Calculated properties

Calculations on PdGeTe (Pmn21) with r²SCAN yield a λ_e-ph of 0.282 and a mean free path l_e of conduction electrons at 300 K of 10.86 nm.

Calculations on Ti6PtSn (Pm-3) with r²SCAN yield a λ_e-ph of 0.681 and a mean free path l_e of conduction electrons at 300 K of 1.626 nm.

With GGA-PBEsol, we obtain for CrB-type ScSi (Cmcm, no. 63) a λ_e-ph of 0.222 and a mean free path l_e of conduction electrons at 300 K of 9.277 nm.

Calculations on orthorhombic Zr2HfC3 (Immm, no. 71) with r²SCAN yield a λ_e-ph of 0.195 and a mean free path l_e of conduction electrons at 300 K of 21.18 nm.

With r²SCAN, we obtain for orthorhombic YNi3Si2 (Cmmm, no. 65) a λ_e-ph of 0.352 and a mean free path l_e of conduction electrons at 300 K of 6.578 nm.

With r²SCAN, we obtain for monoclinic Ta3Mo5 (C2, no. 5) a λ_e-ph of 0.268 and a mean free path l_e of conduction electrons at 300 K of 15.33 nm.

Calculations on rock-salt ZrN with r²SCAN yield a λ_e-ph of 0.839 and a mean free path l_e of conduction electrons at 300 K of 4.782 nm. In the lab, it shows an electron–phonon coupling constant of 0.627 (by McMillan's formula from the critical temperature).

Calculations on NaTl-type LiAl (biaxially strained by +1.5% in the (110) plane) with r²SCAN yield a λ_e-ph of 0.239 and a mean free path l_e of conduction electrons at 300 K of 13.74 nm.

Calculations on orthorhombic TaTiSi2 (Amm2, no. 38) (fixed ZrTiSi2 cell) with GGA-PBEsol yield a λ_e-ph of 0.550 and a mean free path l_e of conduction electrons at 300 K of 4.004 nm.

With GGA-PBEsol, we obtain for cubic Ti2MoPd (Fm-3m, no. 225) a λ_e-ph of 0.141 and a mean free path l_e of conduction electrons at 300 K of 14.38 nm.